hybrid DFT (HSE06) run on orthorhombic O3PbZr, native Pb interstitial (Pb_i) finished: transition level above valence band (+4/+2) = 1.67 eV, transition level below conduction band (+4/+2) = 2.22 eV, transition level above valence band (-1/-2) = 3.15 eV, transition level below conduction band (-1/-2) = 0.74 eV, transition level above valence band (-2/-4) = 3.53 eV, transition level below conduction band (-2/-4) = 0.35 eV
r²SCAN+rVV10 run on CsEuS2 in P63/mmc finished: wavelength (dip in reflectance) = 430 nm, reflectance (dip in reflectance) = 13 %
DFT (r2SCAN) run on Co2CuMn2Sb2 in P-4m2, #115 finished: bulk modulus = 109 GPa
r²SCAN+U run on Ba2FeTaO6 in Fm-3m, (100) surface, ending in half a plane of Ba2O2 over FeTaO4 finished: moment within spheres of topmost atoms (Fe) = 3.81 μB
DFT (r2SCAN) run on Tl5Y3 in Cmcm, #63 finished: absorption of a small sphere in water (400 to 700 nm) = 15 μm²/μm³, absorption of a small sphere in water (700 to 1350 nm) = 4.3 μm²/μm³
r²SCAN+U run on AsLiNiO4 in Pnma, #62, temp. 300 K finished: cubic forces at classical thermal displacements percent of harmonic = 15, four phonon percent of heat carrying phonons scattering = 8, tunnelling percent of conductivity = 10
DFT (r2SCAN) run on CdCu2GeSe3Te in Cm, #8, (010) surface plane (remark: on (010), next to Cu) finished: barrier to splitting adsorbed H2 in r2SCAN = 0.71 eV, transition-state energy for splitting H2 in r2SCAN = 0.63 eV
r²SCAN+rVV10 run on AlB2 in P6/mmm finished: density of states within about 0.4 eV of the Fermi level = 0.117 states/eV per atom
r²SCAN+U+rVV10 run on Cs3V2Cl9 in P63/mmc finished: bulk modulus = 17 GPa
DFT (r2SCAN) run on CaLaSnZn in F-43m, #216 finished: wavelength (dip in reflectance) = 660 nm, reflectance (dip in reflectance) = 42 %
DFT (r2SCAN) run on AuCu5 in Cm, #8 finished: elastic constant (C11) = 219 GPa, elastic constant (C12) = 127 GPa, elastic constant (C13) = 124 GPa, elastic constant (C22) = 221 GPa, elastic constant (C23) = 145 GPa, elastic constant (C33) = 193 GPa
r²SCAN+U run on Tl2ZnVF6 in Fm-3m finished: electrons per atom (filled shells, Tl 6s) = 1.9, band centre from the valence band top (filled shells, Tl 6s) = -4.57 eV, electrons per atom (filled shells, Tl 6p) = 0.5, band centre from the valence band top (filled shells, Tl 6p) = -6.13 eV, electrons per atom (filled shells, Zn 3d) = 10, band centre from the valence band top (filled shells, Zn 3d) = -6.49 eV
hybrid DFT (HSE06) run on BBiGa2O6 in C2/c, #15 finished: calculated band gap = 4.4 eV
hybrid DFT (HSE06) run on CeLi3Te6Y2 in C2/m, #12 finished: calculated band gap = 1.6 eV
DFT (r2SCAN) run on Nb14RhSn in Cmmm, #65 finished: width of hyperbolic range = 0.00 eV, mean interband ε2 from 800 to 2500 nm = 67
DFT (r2SCAN) run on LiBaF3 in Pm-3m finished: strongest infrared line = 379 cm-1, strongest infrared line's intensity = 681 km/mol, total infrared intensity = 1366 km/mol, highest polar longitudinal frequency = 501 cm-1
DFT (r2SCAN) run on AgAsGe2O6 in C2/c, #15 finished: elastic constant (C11) = 95.5 GPa, elastic constant (C12) = 53.7 GPa, elastic constant (C13) = 46.3 GPa, elastic constant (C22) = 87.9 GPa, elastic constant (C23) = 56.8 GPa, elastic constant (C33) = 157 GPa
DFT (r2SCAN) run on Y3Mg2Pd3 in P63/mcm finished: interband ε2 (0.5 eV) = 69, interband ε2 (0.75 eV) = 65, interband ε2 (1 eV) = 52, interband ε2 (1.25 eV) = 33, interband ε2 (1.5 eV) = 19, interband ε2 (2 eV) = 15
DFT (r2SCAN) run on tetragonal zircon BiO4V finished: volume = 14 Å³ per atom; vs measured: volume = 14.63 Å³/atom (diffraction)
r²SCAN+rVV10 run on Hg29Li4Mn2Se32 in Cmm2, #35 (remark: the magnetic order is undecided) finished: magnetic moment = 0.0 μB per atom
r²SCAN+rVV10 run on Cd2HgTe3 in Cc, #9, temp. 300 K finished: frequency below which heat is carried in 100 nm grains (50%) = 29 cm-1, frequency below which heat is carried in 100 nm grains (90%) = 78 cm-1
DFT (r2SCAN) run on Al3Sr in Pmmn, #59 finished: wavelength (dip in reflectance) = 650 nm, reflectance (dip in reflectance) = 61 %
HSE06 + spin-orbit coupling run on GaI3O9 in P6_3, #173, positive charge carriers (holes) (remark: The holes are so heavy that they may hop rather than move in bands, which the calculation assumes) finished: Seebeck coefficient at 600 K (doping 1e+18 per cm³) = 821 μV/K, Seebeck coefficient at 600 K (doping 1e+19 per cm³) = 622 μV/K, Seebeck coefficient at 600 K (doping 1e+20 per cm³) = 424 μV/K, Seebeck coefficient at 600 K (doping 1e+21 per cm³) = 226 μV/K
r²SCAN+U and HSE06 run on Sr2YCu2CoO7 in Ima2 finished: elastic constant (C44) = 67.4 GPa, elastic constant (C55) = 49.6 GPa, elastic constant (C66) = 51.0 GPa
DFT (r2SCAN) run on CoH3K in P6_3/mmc, #194 finished: calculated band gap = 0.0 eV
isotropic Eliashberg theory in r²SCAN run on H2N6Zr7 in R-3m, #166 finished: superconducting temperature by isotropic Eliashberg theory = 8.1 K
r²SCAN+rVV10 run on Fm-3m Pt(100) on P4/mmm TiAl(110), fit 3 finished: work of separation = 6.38 J/m², shortest distance across = 2.58 Å, contact potential = 1.59 eV
DFT (r2SCAN) run on high-temperature La2O6W, temp. 300 K finished: cubic forces at classical thermal displacements percent of harmonic = 14, four phonon percent of heat carrying phonons scattering = 9, tunnelling percent of conductivity = 35
PET-OMat-S (machine-learned potential) run on AuCuI4RbTl in C2, #5 (remark: without LO-TO splitting) finished: highest zone-center phonon = 242 cm⁻¹
DFT (r2SCAN) run on CuGaMgY in F-43m, #216 finished: plasma frequency = 5.45 eV, rms Fermi velocity = 8.37 ×10⁵ m/s, resistivity times mean free path = 14.0 ×10⁻¹⁶ Ω m²
DFT (r2SCAN) run on AgGa2Sc2 in P4/mbm, #127 finished: permittivity at 633 nm (ε1) = -1.4, permittivity at 633 nm (ε2) = 18
DFT (PBEsol) run on BaMg2Si2 in I4/mmm, #139 finished: volume = 23 Å³ per atom; vs measured: volume = 23.98 Å³/atom (diffraction)